First-principles data

## CsCdPO$_4$ (cesium cadmium orthophosphate) in #4
r2SCAN results
static relative permittivity: 7.3

## Ba3As2P4N8O6 in P-1, -2.4% uniaxial strain along [001]
PBEsol results
static relative permittivity: 12.6

## Ba2FeScO5 in P21/m
r2SCAN+U and HSE06 results
static relative permittivity: 20.2

## MgSe in R3m, +3% uniaxial strain along [1-100], other dimensions held
r2SCAN results
static relative permittivity: 7.0

## NiS$_6$F$_2$ in #12
r2SCAN and r2SCAN+rVV10 results
static relative permittivity: 6.3

## CsSb$_2$F$_7$ in #15
r2SCAN results
static relative permittivity: 8.1

## Sr5Ca3Si4 in Pm
r2SCAN results
static relative permittivity: 24.9

## ilmenite-type magnesium metagermanate in #148, uniaxial [0001] strain of -2%
r2SCAN results
static relative permittivity: 10.0
measured: unstrained MgGeO3 (Pbca): static permittivity 6.8 (polycrystal, microwave dielectric measurement)

## NaK$_2$I$_3$ in #164
PBEsol results
static relative permittivity: 6.1

## Mg3Zn3GeO8 in C2/m
r2SCAN+D3(BJ) results
static relative permittivity: 11.7

## LiHS in Ama2, on the lattice of LiHSe
LDA results
static relative permittivity: 5.7

## Y$_2$MgF$_8$ in #12
r2SCAN results
static relative permittivity: 8.3

## Nb$_2$Si$_2$O$_8$(SO$_4$) in #9
r2SCAN results
static relative permittivity: 9.4

## C$_{13}$H$_{17}$F$_2$N$_5$O$_2$Pt in #2
r2SCAN+D3(BJ) results
static relative permittivity: 4.6

## CaLa2SiO6 in R-3
PBEsol results
static relative permittivity: 24.2

## CaPtO$_3$ in #63
r2SCAN results
static relative permittivity: 12.3

## NiUO$_4$ in #74
r2SCAN+U and HSE06 results
static relative permittivity: 14.9

## CaRh$_2$O$_4$ in #62
r2SCAN results
static relative permittivity: 12.9

## BaO2 in Pnma
r2SCAN results
static relative permittivity: 16.1
measured: BaO2 (I4/mmm): static permittivity 10.7 (298 K, at 2 MHz)

## Mg4CdSe5 in P3m1
r2SCAN and r2SCAN+rVV10 results
static relative permittivity: 7.2

## AcZrNbO$_6$ in #14
PBE0 results
static relative permittivity: 35.9

## LaMgFeSnO6 in Pc
r2SCAN+U and HSE06 results
static relative permittivity: 26.1

## Sc2Ga2AlN5 in R3m
r2SCAN results
static relative permittivity: 40.8

## orthorhombic perovskite strontium tin oxide in #62
r2SCAN results
static relative permittivity: 15.9
measured: static permittivity 12 (ceramic)

## Ba$_2$MnTiO$_6$ in #166
r2SCAN+U and HSE06 results
static relative permittivity: 33.1
measured: BaMn0.5Ti0.5O3 (alloy, R-3m): static permittivity 45 (ceramic, at 5.75 GHz)

## MgPbP$_2$ in #122
GAM results
remark: doubtful
static relative permittivity: 15.1

## Al$_2$SnSe in #122
r2SCAN+D3(BJ) results
static relative permittivity: 13.8

## CaPtF$_6$ (calcium hexafluoroplatinate(IV)) in #163
r2SCAN results
static relative permittivity: 4.7

## AlSiCN in #156, +2.4% (0001) biaxial strain, out-of-plane dimension fixed
r2SCAN results
static relative permittivity: 9.8

## RbK2LaBr6 in R3, +1% biaxial strain in the (0001) plane
PBEsol results
static relative permittivity: 5.8

## Zn$_3$Ta$_2$O$_8$ in #15
r2SCAN results
static relative permittivity: 13.9

## K$_2$Pb$_2$Ge$_2$O$_7$ in #147
r2SCAN results
static relative permittivity: 10.9